At the r2SCAN+U level, Ca1 Cu1 O6 Se2 in C2/c shows an electrons per atom (filled shells, Cu 3d) of 9.2, a band centre from the valence band top (filled shells, Cu 3d) of -3.47 eV, an electrons per atom (filled shells, Se 4p) of 2.1, a band centre from the valence band top (filled shells, Se 4p) of -4.83 eV, an electrons per atom (filled shells, O 2p) of 5.0 and a band centre from the valence band top (filled shells, O 2p) of -2.67 eV.

According to r2SCAN with HSE06 band edges, indium at the cadmium position in Cd1 Cu2 Ge1 S1 Se3 in Cm (under the most favorable growth conditions for the defect) has a formation energy with Fermi level in mid gap of 0.28 eV.

According to HSE06, Fe2 Si1 in P-3m1 (shear strain of +2.25% between the [0001] and [11-20] directions) has a computed band gap of 0.00 eV.

At the r2SCAN level, cubic GaAs shows an electronic permittivity by r2SCAN of 11.46. In the lab, it shows an electronic permittivity of 10.9 (300 K).

At the r2SCAN with HSE06 band edges level, an arsenic vacancy defect in As1 Mg1 P1 Si1 in I2_12_12_1 shows a transition level above valence band (0/-1) of 1.24 eV and a transition level below conduction band (0/-1) of 0.65 eV.

At the r2SCAN level, defect chalcopyrite MnGa2S4 (at a temperature of 300 K) shows a lattice thermal conductivity of 12 W/(m K), an isotopically pure lattice thermal conductivity of 12 W/(m K), a lattice thermal conductivity in 100 nm grains of 5.3 W/(m K), a lattice thermal diffusivity of 6.9 mm²/s, an isochoric heat capacity of 1.69 MJ/(m³ K) and a heat capacity weighted anharmonic linewidth percent of frequency of 0.94.

According to r2SCAN, Ga3 In2 Sn1 in C2/c has a plasma frequency of 8.08 eV, a rms Fermi velocity of 11.9 ×10⁵ m/s, a resistivity times mean free path of 9.41 ×10⁻¹⁶ Ω m², a lowest plasma frequency of 7.44 eV, a highest plasma frequency of 8.41 eV and a resistivity times mean free path along best axis of 8.62 ×10⁻¹⁶ Ω m².

At the r2SCAN+U level, Li1 Ni1 O8 S2 in P1 shows a computed band gap of 0.14 eV.

At the r2SCAN level, Ir2 Mn2 Rh3 in C2/m shows a nearest neighbours (Ir–Ir) of 2.63 Å, a nearest neighbours (Mn–Ir) of 2.66 Å and a nearest neighbours (Mn–Rh) of 2.67 Å.

At the r2SCAN+rVV10 shifted to the HSE06 gap level, Br3 Sb1 Sr1 Yb2 in P4/mmm shows a refractive index at 589 nm (across c) of 2.40 and a refractive index at 589 nm (along c) of 2.46.

At the r2SCAN level, Ni15Al4Ge in P4/mmm shows a mean Bader basin volume (Ni) of 12.5 Å³, a mean Bader basin volume (Al) of 5.0 Å³ and a mean Bader basin volume (Ge) of 12.3 Å³.

At the r2SCAN level, Ir1 O6 Sr1 Ti1 in P312 (at a temperature of 600 K) shows a lattice thermal conductivity of 2.0 W/(m K), an isotopically pure lattice thermal conductivity of 2.0 W/(m K), a lattice thermal conductivity in 100 nm grains of 1.7 W/(m K), a lattice thermal diffusivity of 0.70 mm²/s, an isochoric heat capacity of 2.79 MJ/(m³ K) and a heat capacity weighted anharmonic linewidth percent of frequency of 7.7.

At the r2SCAN level, La2Np2O7 in Fd-3m shows an electron density of states mass of 2.5 m_e, an effective density of conduction states at 300 K of 1e+20 per cm³, a distance to the next conduction band of its spin of 0.00 eV, a distance to the conduction bottom of the other spin of 0.40 eV, a hole mass of 23 m_e and a hole density of states mass of 14 m_e.

According to r2SCAN+rVV10 with HSE06 band edges, a vertical WTeS/MoSeTe heterostructure of monolayers (remark: this method failed a lab check: barrier for holes) has a hole barrier from the lower sheet into the upper of 0.951 eV.

At the RPA+ on r2SCAN's orbitals level, migration of the tin interstitial in zincblende GaP (net charge 0) shows a migration barrier (in all three dimensions) of 1.06 eV.

According to r2SCAN+rVV10, Cl6 Na2 Tl1 Y1 in R-3 has an electron mass (in the ab plane) of 1.6 m_e and an electron mass (along c) of 1.4 m_e.

According to r2SCAN+rVV10, KH2PO2 in C2/c has a volume of 13.5 Å³/atom. Experiment gives it a volume of 14.32 Å³/atom (296 K, diffraction).

At the r2SCAN level, CoPtSi in Pnma shows a bulk modulus of 230 GPa.

According to r2SCAN, Cs3RbAg2Bi2 in Pm has a lowest optical phonon at the zone centre (negative if imaginary) of 23.83 cm⁻¹.

At the r2SCAN+rVV10 level, C10H15CaNO9P2 in P-1 shows a hole mass (at 5° from the normal to the bc plane) of 10 m_e and a hole mass (at 9° from b) of 35 m_e.

At the r2SCAN level, Au1 Ba2 Pd4 Sn3 in P-4m2 shows a reflectance (450 nm) of 41 %, a reflectance (550 nm) of 50 %, a reflectance (633 nm) of 58 % and a reflectance (650 nm) of 60 %.

According to r2SCAN, Mo7 Ti1 in P4/mmm has a bulk modulus of 252 GPa.

According to HSE06, a random mixed crystal of Y2Mo1.25Ti0.75O7 in I4_1/a has a computed band gap of 1.32 eV.

According to r2SCAN, Fr2 O12 Te3 Zr1 in R-3m has an electrons per atom (filled shells, O 2p) of 5.0 and a band centre from the valence band top (filled shells, O 2p) of -2.16 eV.

According to r2SCAN+rVV10, Ta2MoSeS5 in Cm has a volume of 19.4 Å³/atom.

According to r2SCAN+U, Ba2 Co1 O4 in P2_1/c has an elastic constant (C44) of 33.2 GPa, an elastic constant (C55) of 25.0 GPa, an elastic constant (C66) of 35.8 GPa, an elastic constant (C15) of -13.5 GPa, an elastic constant (C25) of -4.2 GPa and an elastic constant (C35) of -1.3 GPa.

According to MACE-MPA-0 (machine-learned potential), CsAu2RhCl6 in R-3 has a lowest optical phonon at the zone centre (negative if imaginary) of 25.57 cm⁻¹.

According to r2SCAN+rVV10, Ce1 I8 Sn2 in C2/m has a formation energy of -0.81 eV/atom.

According to HSE06 with spin–orbit coupling, In0.9375Ga0.0625As0.875Sb0.125/Al0.3125Ga0.6875Sb grown on GaSb(001) has an electron barrier from the first layer into the second of 1.18 eV, a hole barrier from the first layer into the second of -0.348 eV, a computed first layer's gap of 0.149 eV and a computed second layer's gap of 0.984 eV.

At the r2SCAN+rVV10 level, Fe2 Rb1 Se3 in Cmcm (at a temperature of 600 K) shows a cubic forces at classical thermal displacements percent of harmonic of 30, a four phonon percent of heat carrying phonons scattering of 31 and a tunnelling percent of conductivity of 21.

According to r2SCAN+rVV10, AgZnGaSe3 in Cm (at 300 K) has a median free path (heat carriers) of 22 nm, a median speed (heat carriers) of 1.8 km/s and a median lifetime (heat carriers) of 12 ps.

According to r2SCAN+U, Cu2 F2 O4 Sr3 in I4/mmm has an energy above hull of 30 meV/atom and a density of 5.37 g/cm³.